r2SCAN+rVV10 run on C₈H₁₆N₆S₂ (space group C2/c) finished: hole mass (at 18° from a) = 2.1 m_e, hole mass (along b) = 4.2 m_e, hole mass (at 18° from the normal to the ab plane) = 5.1 m_e
DFT-r2SCAN run on CoRh₂Al₄ intermetallic (space group P4/mmm) finished: volume = 14.2 Å³/atom
DFT-r2SCAN run on ScNiAl2 (space group Cmcm) finished: mean on site force constant (Sc) = 111 N/m, mean on site force constant (Ni) = 142 N/m, mean on site force constant (Al) = 133 N/m
r2SCAN+rVV10 run on Cu(111) on LaInO3(100) (orthorhombic perovskite structure) (remark: this method failed a lab check: a work of adhesion's change between two substrates) finished: work of separation = 1.33 J/m², work of adhesion (at most twice the metal's surface energy) = 1.33 J/m², contact angle = 106 degrees
DFT-r2SCAN run on uranium osmium boride UOs₃B₂ (space group P6/mmm) finished: sizes of spin moments (with spin-orbit coupling, U) = 1.25 μB
DFT-r2SCAN run on lanthanum thorium rhenium nitride La₂ThRe₂N₆ (space group I4/mmm) finished: interband ε2 (3 eV) = 8.7, interband ε2 (5 eV) = 7.7
DFT-r2SCAN run on Pd₆CuAu intermetallic (space group P4/mmm) finished: energy of formation = -0.06 eV/atom
r2SCAN+rVV10 run on C6H12CuN6O10 (space group P-1) finished: volume = 8.9 Å³/atom; vs experiment: volume = 9.22 Å³/atom (120 K, diffraction)
r2SCAN+rVV10 run on TlCrSnTe4 (space group Pm) finished: sizes of spin moments (with spin-orbit coupling, Cr) = 3.14 μB
DFT-r2SCAN run on Sr₂Ca₃ intermetallic (space group Ibam) finished: states at the Fermi level = 0.72 per eV per atom
HSE06 + spin-orbit coupling run on ZrMo2O8 (space group C2/c), holes finished: Seebeck coefficient at 300 K (doping 1e+18 per cm³) = 700 μV/K, Seebeck coefficient at 300 K (doping 1e+19 per cm³) = 502 μV/K, Seebeck coefficient at 300 K (doping 1e+20 per cm³) = 310 μV/K, Seebeck coefficient at 300 K (doping 1e+21 per cm³) = 143 μV/K
r2SCAN+DMFT on the frontier bands at 600 K run on barium zirconium molybdenum oxide Ba₂ZrMoO₆ (space group I4/mmm), bands: r2scan, kelvin: 600 finished: instantaneous local moment along one axis by DMFT on the frontier bands = 1.98 μB
r2SCAN with HSE06 band edges run on CaY2S4 (space group Pnma), Li on Ca's site, in the growth that favours it most (remark: further charges may be stable) finished: formation energy with Fermi level in mid gap = 0.51 eV
r2SCAN + spin-orbit coupling run on NaTl₃Se₂O₆ (space group P3̄m1) finished: r2SCAN gap with the coupling = 3.20 eV
r2SCAN+U run on potassium magnesium cobalt fluoride K₂MgCoF₆ (space group P4/mmm) finished: nearest neighbours (Mg–F) = 1.98 Å, nearest neighbours (Co–F) = 2.01 Å, nearest neighbours (K–F) = 2.84 Å
DFT-r2SCAN run on ZrCr₂ intermetallic (space group I4₁/amd) finished: states at the Fermi level per eV per atom of its element (Zr 4d) = 0.75, states at the Fermi level per eV per atom of its element (Cr 3d) = 0.61
r2SCAN+rVV10 run on copper indium tin selenide CuInSnSe₄ (space group I4̄) finished: field gradient Vzz (Cu) = -0.114 ×10²¹ V/m², field gradient's asymmetry (Cu) = 0.00, quadrupole coupling size (Cu) = 0.604 MHz, highest NQR line (Cu) = 0.302 MHz, field gradient Vzz (In) = 0.057 ×10²¹ V/m², field gradient's asymmetry (In) = 0.00
r2SCAN+rVV10 run on Sb₃₃Te₃₅Se₃₂ glass (at.%) (remark: a learned potential made the glass) finished: density = 5.58 g/cm³
DFT-r2SCAN run on LaBePuN3 (space group P-1) finished: electron mass (at 24° from [1−11]) = 0.95 m_e, electron mass (at 14° from b) = 1.9 m_e, electron mass (at 18° from the normal to the bc plane) = 3.1 m_e
DFT-HSE06 run on Ba6Te5S (space group C2/m) finished: calculated band gap = 2.33 eV
DFT-r2SCAN run on scandium rhodium boride Sc₃Rh₅B₂ (space group P4/mbm) finished: resistivity times mean free path along worst axis = 27.9 ×10⁻¹⁶ Ω m²
DFT-r2SCAN run on Fe₂Na₂OSe₂ (space group I4/mmm) finished: field gradient Vzz (O) = -5.56 ×10²¹ V/m², field gradient's asymmetry (O) = 0.07, quadrupole coupling size (O) = 3.44 MHz, highest NQR line (O) = 1.03 MHz, field gradient Vzz (Se) = 2.72 ×10²¹ V/m², field gradient's asymmetry (Se) = 0.01
DFT (LDA) run on Ga₂In₂Se₃Te (space group R3m) finished: calculated band gap = 0.28 eV
DFT-r2SCAN run on EuTl₃ intermetallic (space group P6₃/mmc) finished: net moment = 0.00 μB/atom
r2SCAN+rVV10 run on K₂Cd(SeCN)₄·2H₂O (space group C2/c) finished: field gradient Vzz (O) = -13.0 ×10²¹ V/m², field gradient's asymmetry (O) = 0.90, quadrupole coupling size (O) = 8.05 MHz, highest NQR line (O) = 2.16 MHz
DFT-r2SCAN run on Pu₂RuPb intermetallic (space group P4/mmm) finished: permittivity at 633 nm (ε1) = -2.9, permittivity at 633 nm (ε2) = 24
DFT-r2SCAN run on Ti₂BC (space group C2/m) finished: energy of formation = -0.96 eV/atom
r2SCAN+rVV10 run on indium tin sulfide In₄SnS₇ (space group Pc) finished: mean Bader basin volume (In) = 18.7 Å³, mean Bader basin volume (Sn) = 31.5 Å³, mean Bader basin volume (S) = 31.4 Å³
r2SCAN+rVV10 run on C32H26CoF6N4O6 (space group P-1) finished: field gradient Vzz (Co) = 11.5 ×10²¹ V/m², field gradient's asymmetry (Co) = 0.72, quadrupole coupling size (Co) = 117 MHz, highest NQR line (Co) = 23.6 MHz
DFT-r2SCAN run on AgCa₂SbO₆ (space group P2₁/m) finished: field gradient Vzz (Ag) = -6.68 ×10²¹ V/m², field gradient's asymmetry (Ag) = 0.40, field gradient Vzz (Sb) = -16.3 ×10²¹ V/m², field gradient's asymmetry (Sb) = 0.27, quadrupole coupling size (Sb) = 213 MHz, highest NQR line (Sb) = 63.1 MHz
DFT-r2SCAN run on Ti₂VIn intermetallic (space group P4/mmm) finished: nearest neighbours (Ti–V) = 2.71 Å, nearest neighbours (Ti–In) = 2.95 Å
DFT-r2SCAN run on Hf₂Ru₃Ga intermetallic (space group P4/mmm) finished: permittivity at 633 nm (ε1) = 14, permittivity at 633 nm (ε2) = 17